r2SCAN meta-GGA run on wurtzite gallium arsenide [P63mc, no. 186], (11-20) biaxial strain, ε = -0.5% finished: cell volume per atom = 22.6 A^3/atom [measured: unstrained GaAs (F-43m): volume 22.59 Å³/atom (diffraction)]